Computed values

Task: estimate the r2SCAN meta-GGA result for B33 HfNi (Cmcm) (no spin).
Answer: volume 16.0 Å³/atom

Task: estimate the PET-OMAD-S (machine-learned potential) result for Pb2CdSTe2 (P-3m1).
Answer: volume 28.5 Å³/atom

Q: What does MACE-MPA-0 (machine-learned potential) give for YInN$_2$ (P3m1)?
A: The volume is 17.3 Å³/atom.

Q: What does r2SCAN meta-GGA give for NaAuF$_4$ (P4/mcc)?
A: The volume is 14.4 Å³/atom.
As measured, NaAuF4 (I4/mcm) has a volume of 13.90 Å³/atom (diffraction).

Q: What does r2SCAN meta-GGA give for MnNiIr$_2$ (P4/mmm)?
A: The volume is 12.9 Å³/atom.

Q: What does PET-OMat-S (machine-learned potential) give for B1 LaTe?
A: The volume is 34.1 Å³/atom.
Experiment gives LaTe (Fm-3m) a volume of 33.11 Å³/atom (diffraction).

Task: estimate the r2SCAN meta-GGA result for alpha-GeTe.
Answer: volume 27.9 Å³/atom
When GeTe (Fm-3m) is measured, the volume is 26.81 Å³/atom (diffraction).

Q: What does r2SCAN meta-GGA give for HfTcSb (I4/mmm)?
A: The volume is 20.3 Å³/atom.

Task: estimate the r2SCAN+rVV10 result for Cs$_2$Sn$_2$S$_5$ (P$\bar{4}$3m).
Answer: volume 39.3 Å³/atom

Task: estimate the r2SCAN meta-GGA result for CaZnPF (R$\bar{3}$m).
Answer: volume 17.0 Å³/atom

Task: estimate the DFT (PBEsol) result for rock-salt TiN (Fm-3m) (+1% biaxial strain in the (110) plane).
Answer: volume 9.4 Å³/atom
Experimentally, unstrained TiN (Fm-3m) has a volume of 9.49 Å³/atom (diffraction).

Q: What does r2SCAN meta-GGA give for ScAgSn (Pnma)?
A: The volume is 21.4 Å³/atom.
As measured, ScAgSn (P-62m) has a volume of 20.94 Å³/atom (293 K, diffraction).

Q: What does PET-MAD-S 1.6 (machine-learned potential) give for Si4Ge3Sn (Cm) (+0.8% uniaxial strain along [010])?
A: The volume is 22.9 Å³/atom.

Task: estimate the DFT-LDA result for LiYS$_2$ (R$\bar{3}$m).
Answer: volume 19.0 Å³/atom

Task: estimate the r2SCAN meta-GGA result for Al$_2$CrTe$_4$ (I4/m).
Answer: volume 32.0 Å³/atom

Task: estimate the DFT (PBE) result for CsFeHgAs (P4/nmm).
Answer: volume 28.9 Å³/atom

Q: What does r2SCAN+rVV10 give for LiCaP (Pnma)?
A: The volume is 18.8 Å³/atom.

Task: estimate the r2SCAN meta-GGA result for Ti$_3$VNi$_4$Sn$_4$ (P$\bar{4}$3m).
Answer: volume 17.1 Å³/atom

Task: estimate the GFN1-xTB (tight binding) result for SnSi$_3$Ge$_4$ (Pmm2) (+1% (001) biaxial strain).
Answer: volume 24.3 Å³/atom

Task: estimate the DFT (PBE) result for Rb$_2$Pb$_2$S$_3$ (I2$_1$3).
Answer: volume 39.0 Å³/atom

Task: estimate the r2SCAN meta-GGA result for CaAlSi (P6$_3$/mmc).
Answer: volume 22.4 Å³/atom

Task: estimate the r2SCAN meta-GGA result for WReB$_6$ (R3m).
Answer: volume 9.1 Å³/atom

Task: estimate the DFT (PBEsol) result for CaInSe$_2$ (P4/nmm).
Answer: volume 25.1 Å³/atom

Q: What does r2SCAN meta-GGA give for SrCo5P3 (Cmcm)?
A: The volume is 13.1 Å³/atom.

Q: What does DFT (PBE) give for Pb2TeS (P4/mmm)?
A: The volume is 31.6 Å³/atom.

Task: estimate the r2SCAN+rVV10 result for cubic K2TeBr6 (Fm-3m).
Answer: volume 33.3 Å³/atom
Experimentally, K2TeBr6 (Fm-3m) has a volume of 34.47 Å³/atom (diffraction).

Task: estimate the PBE+D3(BJ) result for WMo$_4$S$_{10}$ (Cm).
Answer: volume 17.2 Å³/atom

Task: estimate the DFT (PBE) result for CaSiF6 (R-3, no. 148).
Answer: volume 15.4 Å³/atom

Q: What does r2SCAN+D3(BJ) give for SnCl4 (P2/c)?
A: The volume is 26.6 Å³/atom.

Q: What does r2SCAN meta-GGA give for NbO$_2$F (P4/mmm)?
A: The volume is 15.2 Å³/atom.

Q: What does r2SCAN meta-GGA give for Ti$_2$Pd$_2$Sn (P4/mbm)?
A: The volume is 17.0 Å³/atom.

Task: estimate the PW91 result for face-centered cubic Pt (-0.8% [110] uniaxial strain).
Answer: volume 15.7 Å³/atom
Experimentally, unstrained Pt (Fm-3m) has a volume of 15.08 Å³/atom (diffraction).